First-principles data

At the PET-OMAD-S (machine-learned potential) level, Ge$_{2}$Pb$_{9}$C$_{5}$ (space group R3m) (remark: without LO-TO splitting) shows a highest Γ-point phonon frequency of 627 cm^-1.
According to r2SCAN+rVV10, ErCl$_{3}$ (space group C2/m) (remark: without LO-TO splitting) has a highest Γ-point phonon frequency of 272 cm^-1.
At the PET-MAD-S 1.6 (machine-learned potential) level, TiHf$_{2}$SiC$_{4}$ (space group P3m1) (remark: without LO-TO splitting) shows a highest Γ-point phonon frequency of 764 cm^-1.
At the HSE06 level, Ni$_{2}$CaGeSi (space group P4/nmm) (remark: without LO-TO splitting) shows a highest Γ-point phonon frequency of 335 cm^-1.
According to PBEsol, Al$_{3}$InP$_{3}$As (space group Amm2) (remark: without LO-TO splitting) has a highest Γ-point phonon frequency of 414 cm^-1.
According to HSE06, Cd6SeS3Te2 (space group C2) (remark: without LO-TO splitting) has a highest Γ-point phonon frequency of 265 cm^-1.
At the r2SCAN+D3(BJ) level, Zr$_{4}$P$_{2}$Se$_{3}$S (space group Pm) (under uniaxial strain of -2.25% in the [100] direction) (remark: without LO-TO splitting) shows a highest Γ-point phonon frequency of 388 cm^-1.
At the r2SCAN level, delafossite CuSmO$_{2}$ (remark: without LO-TO splitting) shows a highest Γ-point phonon frequency of 673 cm^-1.
According to PBEsol, SnZnIn$_{2}$N$_{4}$ (space group Pm) (remark: without LO-TO splitting) has a highest Γ-point phonon frequency of 609 cm^-1.
According to r2SCAN, AgIrTi$_{4}$ (space group P4/mmm) (remark: without LO-TO splitting) has a highest Γ-point phonon frequency of 348 cm^-1.
According to rVV10, PN$_{2}$F$_{5}$ (space group P1) (remark: without LO-TO splitting) has a highest Γ-point phonon frequency of 2320 cm^-1.
At the PBEsol level, stannite SnCdCu$_{2}$Te$_{4}$ ([100] axis strained by +2.25%, remaining dimensions unchanged) (remark: without LO-TO splitting) shows a highest Γ-point phonon frequency of 178 cm^-1. Measurements on unstrained SnCdCu2Te4 (I-42m) find a highest zone-centre phonon of 196 cm⁻¹ (powder, Raman).
According to SevenNet-0 (machine-learned potential), Ba$_{4}$O$_{3}$F (space group Pm$\bar{3}$m) (remark: without LO-TO splitting) has a highest Γ-point phonon frequency of 190 cm^-1.
According to PBEsol, Zn$_{3}$BeTe$_{4}$ (space group P$\bar{4}$3m) (remark: without LO-TO splitting) has a highest Γ-point phonon frequency of 429 cm^-1.
According to r2SCANh, CdZn3S4 (space group Pmn21) (remark: without LO-TO splitting) has a highest Γ-point phonon frequency of 338 cm^-1.
According to LDA, antiperovskite SnSr$_{3}$O (space group Pm$\bar{3}$m) (under biaxial strain of -1.2% in the (001) plane) (remark: without LO-TO splitting) has a highest Γ-point phonon frequency of 289 cm^-1.
At the LDA level, Pb$_{2}$In (space group I4/mmm) (remark: without LO-TO splitting) shows a highest Γ-point phonon frequency of 90 cm^-1.
At the r2SCAN+U level, CoMgO$_{2}$ (space group P2$_{1}$/m) (remark: without LO-TO splitting) shows a highest Γ-point phonon frequency of 596 cm^-1.
At the PET-MAD-S 1.6 (machine-learned potential) level, AgBaBr$_{6}$ (space group C2/m) (remark: without LO-TO splitting) shows a highest Γ-point phonon frequency of 222 cm^-1.
At the PBEsol level, Y2Ir3Ga (space group R-3m) (remark: without LO-TO splitting) shows a highest Γ-point phonon frequency of 279 cm^-1.
At the r2SCAN level, Al7As5Sb2 (space group R3m) (at 3 GPa) (remark: without LO-TO splitting) shows a highest Γ-point phonon frequency of 402 cm^-1.
According to PET-MAD-S 1.6+D3(BJ) (machine-learned potential), GaSnCsF$_{6}$ (space group P1) ([001] axis strained by -3.6%, remaining dimensions unchanged) (remark: doubtful: this method may have relaxed the cell to another structure than the given one; without LO-TO splitting) has a highest Γ-point phonon frequency of 571 cm^-1.
At the PET-OMAD-S (machine-learned potential) level, Cd$_{4}$ZnS$_{2}$Se$_{3}$ (space group R3m) (under biaxial strain of +2% in the (0001) plane) (remark: without LO-TO splitting) shows a highest Γ-point phonon frequency of 285 cm^-1.
According to PBEsol, Ga$_{3}$In$_{2}$N$_{5}$ (space group Imm2) (remark: without LO-TO splitting) has a highest Γ-point phonon frequency of 660 cm^-1.
At the HSE06 level, Al$_{6}$K (space group Pm$\bar{3}$m) (remark: without LO-TO splitting) shows a highest Γ-point phonon frequency of 520 cm^-1.
At the r2SCAN+rVV10 level, ZnInAlTe3Se (space group P1) (remark: without LO-TO splitting) shows a highest Γ-point phonon frequency of 337 cm^-1.
At the MACE-MPA-0 (machine-learned potential) level, Hg$_{3}$Cd$_{2}$Te$_{5}$ (space group R3m) (remark: without LO-TO splitting) shows a highest Γ-point phonon frequency of 143 cm^-1.
According to r2SCAN+U, ZnNi4O8 (space group R-3m) (remark: without LO-TO splitting) has a highest Γ-point phonon frequency of 659 cm^-1.
According to r2SCAN, orthorhombic FeTe$_{2}$ (remark: without LO-TO splitting) has a highest Γ-point phonon frequency of 270 cm^-1.
According to r2SCAN, PbAlO$_{3}$ (space group P$\bar{3}$1m) (remark: without LO-TO splitting) has a highest Γ-point phonon frequency of 687 cm^-1.
At the PET-MAD-S 1.6 (machine-learned potential) level, Hf3Zr3RhSb2 (space group P-62m) (remark: without LO-TO splitting) shows a highest Γ-point phonon frequency of 191 cm^-1.
At the r2SCAN level, Cu$_{2}$Nd$_{2}$O$_{5}$ (space group Pbam) (remark: without LO-TO splitting) shows a highest Γ-point phonon frequency of 675 cm^-1.